Computed values

VI₂·2H₂O [P1̄] was studied in r²SCAN+U+rVV10, where its energy above the hull (EAH) equals 0.0 meV/atom, its volumetric mass density equals 3.73 g/cm³ and its ΔHf (incl. SOC) equals -0.998 eV atom⁻¹.
Within DFT-r2SCAN, SrHfO₃ (strontium hafnium oxide) [P4/mbm] is found to have an energy above the hull (EAH) of 13 meV/atom, a cohesion energy of 6.97 eV atom⁻¹, a volumetric mass density of 7.61 g/cm³ and a ΔHf (incl. SOC) of -3.636 eV atom⁻¹. Measurements on SrHfO3 (Pnma) find a formation enthalpy of -1784 kJ/mol (298 K, Kubaschewski's thermochemical tables). Measurements on SrHfO3 (perovskite) find a density of 7.74 g/cm³ (from unit-cell volume).
Within DFT-r2SCAN, Bi₄V₂O₁₁ [P1] is found to have an energy above the hull (EAH) of 80 meV/atom, a cohesion energy of 4.73 eV atom⁻¹, a volumetric mass density of 6.20 g/cm³ and a ΔHf (incl. SOC) of -1.697 eV atom⁻¹.
Within DFT-r2SCAN, K₂TlScF₆ [R3̄] is found to have an energy above the hull (EAH) of 23 meV/atom, a cohesion energy of 4.62 eV atom⁻¹, a volumetric mass density of 3.98 g/cm³ and a ΔHf (incl. SOC) of -3.294 eV atom⁻¹.
C11H16O5 [P-1] was studied in r²SCAN+rVV10, where its energy above the hull (EAH) equals 122 meV/atom, its cohesion energy equals 4.70 eV atom⁻¹ and its volumetric mass density equals 1.44 g/cm³.
Within r²SCAN+rVV10, Rb2NaScSb2 [Ibam] is found to have an energy above the hull (EAH) of 0.0 meV/atom, a cohesion energy of 2.92 eV atom⁻¹, a volumetric mass density of 3.68 g/cm³ and a ΔHf (incl. SOC) of -0.822 eV atom⁻¹.
Within r²SCAN+rVV10, C13H12ClNO [P21] is found to have an energy above the hull (EAH) of 159 meV/atom, a cohesion energy of 5.08 eV atom⁻¹ and a volumetric mass density of 1.47 g/cm³.
Within r²SCAN+rVV10, C2H10Ce2F10N2 [C2/c] is found to have an energy above the hull (EAH) of 97 meV/atom, a cohesion energy of 4.54 eV atom⁻¹ and a volumetric mass density of 3.68 g/cm³.
CaFe2Br8 [C2/m] was studied in r²SCAN+U+rVV10, where its energy above the hull (EAH) equals 46 meV/atom and its volumetric mass density equals 3.68 g/cm³.
Within r²SCAN+rVV10, K₂Na₄BiSb [P6̄m2] is found to have an energy above the hull (EAH) of 98 meV/atom, a cohesion energy of 1.93 eV atom⁻¹, a volumetric mass density of 2.99 g/cm³ and a ΔHf (incl. SOC) of -0.458 eV atom⁻¹.
Within r²SCAN+rVV10, WS₂ (tungsten disulphide) [P6̄m2] is found to have an energy above the hull (EAH) of 8 meV/atom, a cohesion energy of 5.76 eV atom⁻¹, a volumetric mass density of 7.35 g/cm³ and a ΔHf (incl. SOC) of -0.884 eV atom⁻¹. As measured, WS2 (P63/mmc) has a cohesive energy of 5.71 eV per atom (heats of formation) and a formation enthalpy of -62 kcal/mol (298 K). As measured, WS2 (tungstenite, hexagonal, P63/mmc) has a density of 7.5 g/cm³ (283 K).
MgZn₂O₃ [Imm2] was studied in DFT-r2SCAN, where its energy above the hull (EAH) equals 47 meV/atom, its cohesion energy equals 4.23 eV atom⁻¹ and its volumetric mass density equals 4.76 g/cm³.
RhAsSe [Pca2₁] was studied in DFT-r2SCAN, where its energy above the hull (EAH) equals 0.0 meV/atom, its cohesion energy equals 4.29 eV atom⁻¹ and its volumetric mass density equals 8.01 g/cm³. In the lab, RhAsSe (pyrite-type derivative) shows a density of 8.16 g/cm³ (298 K, X-ray density).
KMnCrSe₃ [P2₁/m] was studied in DFT-r2SCAN, where its energy above the hull (EAH) equals 21 meV/atom, its cohesion energy equals 3.60 eV atom⁻¹ and its volumetric mass density equals 4.30 g/cm³.
Within r²SCAN+U, CaCuV₂O₇ [P2/c] is found to have an energy above the hull (EAH) of 4 meV/atom and a volumetric mass density of 3.48 g/cm³.
Within r²SCAN+rVV10, K3La3HfTe8 [R-3m] is found to have an energy above the hull (EAH) of 45 meV/atom, a cohesion energy of 4.36 eV atom⁻¹, a volumetric mass density of 4.87 g/cm³ and a ΔHf (incl. SOC) of -1.541 eV atom⁻¹.